Calculated properties

formula  symmetry  system  functional  result  lab value
Pd6HgTe2  #119  -  r2SCAN+rVV10  formation energy from the elements -0.24 eV per atom  -
C16H16N2  #9  -  r2SCAN+rVV10 shifted to the HSE06 gap  E_onset (direct absorption, α = 1/μm) 3.85 eV; theoretical offset of the absorption onset above the band gap 0.04 eV; E_onset (direct absorption, α = 10/μm) 3.89 eV; coefficient of direct absorption for 589 nm light 0.00 per μm; photovoltaic efficiency limit of a 0.5 μm film from direct optical transitions 0.2 %  -
MgFeAlO4  #91  -  r2SCAN+U  average QTAIM atomic volume of Mg 4.4 Å3; average QTAIM atomic volume of Fe 7.3 Å3; average QTAIM atomic volume of Al 3.8 Å3; average QTAIM atomic volume of O 13.6 Å3  -
antiperovskite Mn3PtN  Pm-3m  -  r2SCAN + spin-orbit coupling  magnetocrystalline anisotropy constant -9.94 MJ/m³; magnetic anisotropy ΔE -1.3 meV per magnetic atom  -
TaAu5  C2/m  -  hybrid DFT (HSE06)  theoretical band gap 0.00 eV  -
TiCu4Al  #65  -  DFT (r2SCAN)  wavelength of the reflectance dip 440 nm; reflectance at the dip 49 %  -
Cu2HgSiTe2Se2  #5  P substituting for Si  r2SCAN+rVV10 with HSE06 band edges  trap level Et − Ev (+/0) 0.71 eV; trap depth Ec − Et (+/0) 0.12 eV  -
Li2AgAsO4  #121  -  DFT (r2SCAN)  energy above the convex hull 22 meV/atom; E_coh 4.15 eV per atom; theoretical density 4.65 g/cm³  -
TmBi2O4Cl  #123  electron transport  r2SCAN + spin-orbit coupling  S at carrier concentration 1e+18 cm⁻³ and T = 300 K -345 μV K⁻¹; S at carrier concentration 1e+19 cm⁻³ and T = 300 K -162 μV K⁻¹; S at carrier concentration 1e+20 cm⁻³ and T = 300 K -46 μV K⁻¹  -
beta-magnesium silicide  -  -2.4% strain applied along the [001] axis  hybrid DFT (HSE06)  theoretical smallest direct gap 2.589 eV; E(ε) − E(0) 4.668 meV/atom; uniaxial normal stress (compression negative) -2.962 GPa  unstrained Mg2Si (Fm-3m): smallest direct gap = 2.17 eV (roughly, at 77 K, by reflectivity)
KCeZnSe3  #63  -  r2SCAN+rVV10  Vzz(K) -0.40 ×10²¹ V/m²; (Vxx − Vyy)/Vzz at the K site 0.12; magnitude of the K quadrupole coupling constant 0.579 MHz; maximum potassium nuclear quadrupole resonance (NQR) frequency 0.290 MHz; Vzz(Zn) -4.21 ×10²¹ V/m²; (Vxx − Vyy)/Vzz at the Zn site 0.23  -
Nb4O5  #137  -  DFT (r2SCAN)  percent change in lattice parameter a per 1% change in volume 0.34; percent expansion of the c axis for 1% volume expansion 0.32  -